quadruple perovskite CaCu₃Mn₄O₁₂ (space group Im-3)
functional: r²SCAN+U
cell volume per atom: 9.3 Å³ per atom
experiment: volume = 9.49 Å³/atom (diffraction)

Ca2MgAsN (space group Ima2)
functional: r2SCAN
cell volume per atom: 19.1 Å³ per atom

hexagonal La₂Si₆O₁₅ (space group P6₃/m)
functional: r2SCAN
cell volume per atom: 13.8 Å³ per atom

CsCl-type CuSc
functional: PBE
cell volume per atom: 17.3 Å³ per atom
experiment: volume = 17.26 Å³/atom (diffraction)

CsCl-type RhZn
functional: PET-OMAD-S (machine-learned potential)
cell volume per atom: 13.1 Å³ per atom

B2 LuZn
functional: r2SCAN
cell volume per atom: 20.7 Å³ per atom
experiment: volume = 21.27 Å³/atom (diffraction)

trigonal InGa₃Se₂S₂ (space group P3m1), +2.4% biaxial strain parallel to (10-10)
functional: MACE-MPA-0+D3(BJ) (machine-learned potential)
cell volume per atom: 25.8 Å³ per atom

LuF3 (space group Pnma)
functional: r²SCAN+D4
cell volume per atom: 12.0 Å³ per atom

tetragonal Lu₄YNiCu₂ (space group P4/mmm)
functional: r2SCAN
cell volume per atom: 21.7 Å³ per atom

cubic Cu₃VSe₄ (space group P-43m)
functional: PW91
cell volume per atom: 22.2 Å³ per atom

tetragonal NaMnO₄ (space group I4₁/a)
functional: r2SCAN
cell volume per atom: 12.9 Å³ per atom

pyrochlore Hg₂Ni₂SF₆
functional: r2SCAN
cell volume per atom: 14.0 Å³ per atom